r²SCAN gives P2SeS4 (space group I-4) a formation energy of -0.12 eV atom⁻¹. OFR2 gives Co7Sn (space group Fm-3m, no. 225) a formation energy of 0.14 eV atom⁻¹. vdW-DF2 gives ordered Sr0.5Ca0.5SnTe0.5S1.5 (space group Pm, no. 6) a formation energy of -1.35 eV atom⁻¹. r²SCAN predicts that Ni2In-type MnNiGa has a formation energy of -0.37 eV atom⁻¹. r²SCAN gives K5Np2F12 (space group C2/m, no. 12) a formation energy of -3.51 eV atom⁻¹. r²SCAN predicts that Sc3RhGa3Si2 (space group P-62m) has a formation energy of -0.83 eV atom⁻¹. r2SCAN+rVV10 gives FrVS2 (space group C2/c, no. 15) a formation energy of -1.31 eV atom⁻¹. r2SCAN+D4 predicts that Pt2Si (space group I4/mmm) has a formation energy of -0.77 eV atom⁻¹. When it is measured, the formation enthalpy is -190 kJ/mol (298.15 K, calorimetry). SevenNet-0 (machine-learned potential) gives Cu2CdSiSe4 (space group I-42m, no. 121) a formation energy of -0.39 eV atom⁻¹. r²SCAN gives MnNiP (space group P4/nmm) a formation energy of -0.58 eV atom⁻¹. r2SCAN+rVV10 gives K2LaPuSe4 (space group P2/m, no. 10) a formation energy of -1.97 eV atom⁻¹. r2SCAN+rVV10 gives Th5GeSe4 (space group Immm, no. 71) a formation energy of -1.61 eV atom⁻¹. r2SCAN+U predicts that NaNi(SO4)F (space group C2/c, no. 15) has a formation energy of -1.92 eV atom⁻¹. LDA gives NbAu (space group Cmme) (remark: doubtful: it includes the strain energy of another functional's geometry) a formation energy of -0.12 eV atom⁻¹. r²SCAN predicts that Sc2Pd2Al (space group Immm) has a formation energy of -0.85 eV atom⁻¹. r2SCAN+rVV10 gives MoRu4Al3 (space group P4/mmm, no. 123) a formation energy of -0.62 eV atom⁻¹. GGA-PBEsol gives BaGe2Te3 (space group P-3m1) a formation energy of -0.56 eV atom⁻¹. r²SCAN predicts that Co3RhSi2 (space group R-3m, no. 166) has a formation energy of -0.43 eV atom⁻¹. r²SCAN gives Ti11Co2NiC11 (space group P4/mmm, no. 123) a formation energy of -0.82 eV atom⁻¹. r²SCAN gives Zr2FeAu (space group P4/mmm, no. 123) a formation energy of -0.32 eV atom⁻¹. r²SCAN gives CeB6 (space group Pm-3m, no. 221) a formation energy of -0.58 eV atom⁻¹. Measurements on CeB6 (Pm-3m) find a formation enthalpy of -351.6 kJ/mol (298 K). r²SCAN predicts that Bi12O16(PO4) (space group I23) has a formation energy of -1.42 eV atom⁻¹. r2SCAN+rVV10 gives K2AgCaCl5 (space group Cmc2_1, no. 36) a formation energy of -2.11 eV atom⁻¹. r²SCAN gives ScHfSn (space group P4/nmm, no. 129) a formation energy of -0.56 eV atom⁻¹.